Calculated properties

compound; symmetry; method; remark; result; measured
beta-MnO2; #136; r2SCAN+U; -; "abs(CQ) for O 7.08 MHz; highest ν_NQR(O) 2.09 MHz"; -
rock-salt RbBr; #225; rev-vdW-DF2; without LO-TO splitting; highest phonon wavenumber at q = 0 (without LO–TO splitting) 92 cm⁻¹; RbBr (Fm-3m): highest zone-centre phonon 88 cm⁻¹ (film, far-infrared transmission)